First-principles data

| Formula | Space group | System | Functional | Remark | Result | expt. |
|---|---|---|---|---|---|---|
| Zr₂CoNiSb₂ | P4̄m2 | lattice fixed to that of Zr₂CoNiBi₂ | HSE06 | - | computed E_gap 0.00 eV | - |
| MgIn₃ | P4/mmm | - | r²SCAN | - | interband imaginary permittivity ε″ at 3 eV 4.5; interband imaginary permittivity ε″ at 5 eV 0.89 | - |
| HgF (dimercury difluoride) | I4/mmm | - | r2SCAN+rVV10 shifted to the HSE06 gap | - | computed onset energy in excess of the band gap Eg 1.66 eV; direct absorption onset at α = 10 μm⁻¹ 3.82 eV; direct optical absorption coefficient α at λ = 589 nm 0.00 per μm; ideal solar cell efficiency for a 0.5 μm thick absorber with direct absorption only 0.4 % | - |
| C₂H₃CuO₂ | P2₁/m | - | r²SCAN | - | band gap Eg neglecting spin-orbit coupling (r2SCAN) 1.44 eV | - |
| BaGd2NiO5 | Immm | - | r2SCAN+U | - | band-gap shift per unit pressure -30.1 meV/GPa; computed ∂Eg/∂(ln V) 4.19 eV; computed aV (lowest direct gap) 3.33 eV; log-log slope of magnetic moment versus volume 0.02; hydrostatic bulk modulus 139 GPa | - |
| BaTiN₂ | P4/nmm | - | HSE06+SOC | - | Sa (undoped, 900 K) -376 μV/K | - |
| CaLa₂Sb₂ | I4/mmm | (110)-oriented surface | r2SCAN+rVV10 | - | E_surf 0.56 J/m^2 | - |
| Sr₃WO₆ (tristrontium tungstate) | C2/m | n-type carriers | r2SCAN+SOC | - | highest power factor normalised by the relaxation time at 300 K with a Seebeck coefficient of magnitude no less than 100 microvolts per K 12 ×10¹⁰ W/(m K² s) | - |
| ScMoO₄ | P1̄ | - | HSE06 | - | computed smallest direct gap 1.92 eV; computed electronic band gap Eg with SOC included 1.91 eV | - |
| YRh₃Al₂ | P6/mmm | - | r²SCAN | - | incompressibility 157 GPa | - |
| D024 HfPd₃ | - | - | PET-MAD (a learned potential that was trained on r2SCAN), at its own relaxed structure and not DFT's | - | ΔHf -0.87 eV atom⁻¹ | formation enthalpy -354 kJ/mol |
| NaBS₂ (sodium metathioborate) | R3̄c | - | HSE06 | - | high-frequency relative permittivity 3.76; refr. index 1.94; birefringence 0.342; electronic zero-frequency reflectivity R(0) 0.102; electronic polarisability 9.37 Å³ per formula unit | - |
| RaVF6 | R-3m | - | GGA-PBEsol | - | largest local magnetic moment (spin contribution) 0.954 μ_B | - |
| Li₂CeHfSe₄ | P2/m | - | r²SCAN | - | N(EF) including spin-orbit coupling 0.40 per eV per atom | - |
| SrZnF₆ | P1̄ | - | r²SCAN | - | hole eff. mass (6° from [011̄]) 1.4 m_0; effective mass of holes at 27° to the a-axis 4.5 m_0; hole eff. mass (12° from [11̄1̄]) 18 m_0 | - |
| Y3Ga5TiO14 | P321 | - | r2SCAN+SOC | - | valence-band spin splitting 2 meV; spin-orbit-induced spin splitting in the conduction band 0.00 meV | - |
| Y₃Cu₉Al₂ | Immm | - | r²SCAN | - | atomic volume 15.9 Å3/atom | - |
| CuO (copper monoxide) | P4₂/mmc | point defect W_Cu, substituted fraction x = 1/16 | r²SCAN | - | average DOS within approximately ±0.4 eV of the Fermi level 0.643 states/eV per atom | - |
| Ba3Zn4Ga2 | C2/m | Cd substituting for Zn (next to 2 Ga and 1 Zn), 1 in 12 | SG4 | doubtful: it includes the strain energy of another functional's geometry | substitutional energy -0.15 eV | - |
| Ba₃Sn₂ | P4₃2₁2 | point defect Ge_Sn, at the allowed chemical potentials that minimize its formation energy | r2SCAN with HSE06 band edges | - | defect formation energy E^f for a mid-gap Fermi level 0.25 eV | - |
| HgCdS2 | R3m | (11-20) surface, ending in HgCdS2 over HgCdS2, from the bulk band edges | r2SCAN+rVV10 | - | surface electron affinity χ 5.44 eV | - |
| K₂TiGeS₅ | Cmc2₁ | - | r2SCAN+SOC | - | valence-band spin splitting 0.00 meV; spin-orbit-induced spin splitting in the conduction band 1 meV | - |
| VCuAl₂ | P4/mmm | - | LDA | - | computed E_gap 0.00 eV | - |
| Ag₄SiGeSe₅S | Cm | - | HSE06 | - | computed E_gap 0.28 eV | - |
| Y₈FeSb₃Te₃Se | R3̄m | - | GGA-PBEsol | - | ΔHf -1.10 eV atom⁻¹ | - |
| amorphous Nb₀.₇₆Ti₀.₂₄O₂.₃₈ | - | - | r2SCAN+rVV10 | a learned potential made the glass; this method failed its lab check; its conductivities tend to be low | thermal conductivity (Allen-Feldman, 300 K) 0.840 W/(m K); heat diffusivity at 300 K 0.382 mm²/s | - |
| Y4NiTe2Se | P2/m | - | r2SCAN+rVV10 | - | volume-normalised absorption cross-section of a small spherical particle in water over 400–700 nm 13 μm²/μm³; volume-normalised absorption cross-section of a small spherical particle in water over 700–1350 nm 13 μm²/μm³ | - |
| Hf₃TiN | C2/m | - | r²SCAN | - | optical reflectivity R at 450 nm 51 %; optical reflectivity R at 550 nm 52 %; optical reflectivity R at 633 nm 51 %; optical reflectivity R at 650 nm 51 % | - |
| BiInSbO₆ | P4₂nm | - | r²SCAN | - | N(EF) 0.24 per eV per atom | - |
| RbLiSiH₆ | P312 | - | r²SCAN | - | avg. Bader charge (Rb) 0.84 e; avg. Bader charge (Li) 0.88 e; avg. Bader charge (Si) 2.83 e; avg. Bader charge (H) -0.76 e | - |
| CsTbSiS₄ | P2₁2₁2₁ | - | r²SCAN | signs depend on the cell's orientation | second-order non-linear optical coefficient d14 -0.72 pm/V | - |
| C₂₀H₆F₁₀N₂O₂ | P1̄ | - | r2SCAN+rVV10 | - | hull distance 314 meV/atom; cohesive energy of the solid 5.37 eV atom⁻¹; crystal density 1.92 g/cm³ | - |